Gd3O7Ru (space group Cmc21) by r2SCAN => r.m.s. amplitude of vibration of gadolinium parallel to the a axis at 298 K 0.069 angstrom, Gd rms displacement from equilibrium along b, ⟨u_b²⟩^(1/2), at 298 K 0.088 angstrom, root-mean-square displacement of gadolinium along the c axis at 298 K 0.067 angstrom, r.m.s. amplitude of vibration of ruthenium parallel to the a axis at 298 K 0.053 angstrom, Ru rms displacement from equilibrium along b, ⟨u_b²⟩^(1/2), at 298 K 0.071 angstrom, root-mean-square displacement of ruthenium along the c axis at 298 K 0.051 angstrom
C2Mg3Y9 (space group P-3m1) by r2SCAN => bulk modulus K 54 GPa
MoN(10-10) [P63mc]/AgAuF4(100) [I4/mcm] by r2SCAN+rVV10 with HSE06 band edges (remark: this method failed a lab check: a barrier's change between two metals on one substrate) => Schottky barrier height for electrons 1.31 eV, Schottky barrier height for holes 0.99 eV
As4FeMn (space group P2/m) by PBEsol => magnetic moment 0.17 μB per atom
B2MnTi2 (space group Cmmm) by r2SCAN => lowest ω_opt(Γ) (< 0 if imaginary) 230.2 cm^-1
MoN3Y (space group P21/m) by r2SCAN => hull distance 51 meV atom⁻¹, atomization energy per atom 5.89 eV atom⁻¹, ρ 4.85 g/cm³
amorphous Al2O3, Al-site Ti, mean over sites by HSE06 (remark: this method failed its lab check; a learned potential made the glass) => effective U for charge state 0 1.94 eV
Fe5VZr4 (space group P4/mmm) by r2SCAN => L* 78, a* value 1, CIELAB b* (+ yellow, − blue) 3, CIELAB chroma 4
2D heterostructure WTe2/PtSSe by r2SCAN+rVV10 with HSE06 band edges (remark: this method failed a lab check: barrier for holes) => valence band lineup (PtSSe measured from WTe2) -1.205 eV
BaSi0.125Ge0.875O3 (space group P212121), random-alloy phase by r2SCAN => formation energy from the elements -2.58 eV atom⁻¹
Nb2O15P4 (space group P21), electrons in the conduction band by HSE06 + spin-orbit coupling (remark: The electrons are so heavy that they may hop rather than move in bands, which the calculation assumes) => Seebeck coefficient α for a doping density of 1e+18/cm³ at 600 K -707 uV/K, Seebeck coefficient α for a doping density of 1e+19/cm³ at 600 K -509 uV/K, Seebeck coefficient α for a doping density of 1e+20/cm³ at 600 K -310 uV/K, Seebeck coefficient α for a doping density of 1e+21/cm³ at 600 K -106 uV/K
Ba3ZnRu2O9 (space group P63/mmc), (10-10) surface, ending in half a plane of Ba2Zn2 over O, from the bulk band edges by r2SCAN => surface electron affinity χ 2.84 eV
PdTl6 (space group P4/mmm) by r2SCAN => ρ 11.30 g/cm³, average nearest-neighbor distance ⟨dNN⟩ 3.044 angstrom, cell parameter a 4.801 angstrom, c-axis lattice parameter 8.501 angstrom, mean radius of the first coordination shell around the thallium site 3.350 angstrom
beta-GaS (space group P63/mmc), interstitial H by r2SCAN+rVV10 with HSE06 band edges => ZPL (h⁺ capture at q = 0) 1.46 eV, relaxation energy E_rel (hole capture, initial charge 0) 1.69 eV
B2V2Zr (space group I4/mmm) by r2SCAN => mean interband ε″ (800–2500 nm) 29
In3Ru6TaZr2 (space group Cmmm) by PET-OMAD-S (machine-learned potential) => lowest ω_opt(Γ) (< 0 if imaginary) 102.8 cm^-1
NbTa3W2 (space group P4/mmm) by r2SCAN => DOS at EF with SOC 0.94 per eV per atom, cohesive energy per atom with spin-orbit coupling (SOC) 7.41 eV atom⁻¹
Ce2MnSe6Tl2 (space group C2/m) by r2SCAN+rVV10 => Mn–Se nearest-neighbor distance 2.71 angstrom, Ce–Se nearest-neighbor distance 2.85 angstrom, Tl–Se nearest-neighbor distance 3.25 angstrom
B2 InYb by r2SCAN => one-dimensional r.m.s. amplitude of vibration of ytterbium atoms at 298 K 0.116 angstrom, one-dimensional r.m.s. amplitude of vibration of indium atoms at 298 K 0.122 angstrom
CaCo2Ga2 (space group I4/mmm) by r2SCAN => real part of the dielectric constant at a wavelength of 633 nm -2.3, imaginary part of the dielectric constant at a wavelength of 633 nm 17
CdP2 (space group Pna21) by r2SCAN (remark: without LO-TO splitting) => highest-frequency Γ mode without LO–TO splitting 464 cm^-1; vs experimental value: CdP2 (P43212): highest zone-centre phonon 465.7 cm⁻¹ (single crystal, infrared reflectance)
Bi2MgO6Ti (space group R3) by r2SCAN + spin-orbit coupling => VB spin splitting 19 meV, conduction-band spin splitting 34 meV, CB spin-splitting coefficient α 0.28 eV Å
AgAlSSe(110) surface (space group Cc), top layer Ag, then Se, from the bulk band edges by r2SCAN => surface electron affinity χ 3.82 eV
Mn3Mo2Nb3Ta3W (space group Imm2) by r2SCAN => V/N 15.5 Å3/atom
PtAs2 (space group Pa-3), (100) surface, ending in As over Pt by r2SCAN => calculated Eg(surface) 0.00 eV
CoZn (space group P4/nmm) by r2SCAN => V/N 12.2 Å3/atom
MoSe4W (space group P-3m1) by HSE06 + spin-orbit coupling => σaa/τ at zero doping and T = 900 K 0.0056 ×10¹⁸ per Ω m s
CaGaO4Tl (space group Cmcm) by r2SCAN + spin-orbit coupling => VB spin splitting 0.00 meV, linear-in-k valence-band spin-splitting parameter 0.00 eV Å, conduction-band spin splitting 0.00 meV, CB spin-splitting coefficient α 0.00 eV Å
AgC2N3 (space group P3121) by r2SCAN+rVV10 and r2SCAN (remark: signs depend on the cell's orientation) => e11 -0.03 C/m2, e14 -0.02 C/m2
CuNa4O3 (space group Cc) by r2SCAN+U => Weiss temperature θW 2.6 K
LuN4Zr3 (space group Cmmm) by WC (remark: doubtful: it includes the strain energy of another functional's geometry) => formation energy from the elements -1.95 eV atom⁻¹
L12 Pd3Ti, +1.5% biaxial strain in the (111) plane by PBEsol => V/N 14.8 Å3/atom; vs experimental value: unstrained Pd3Ti (Pm-3m): volume 13.94 Å³/atom (diffraction)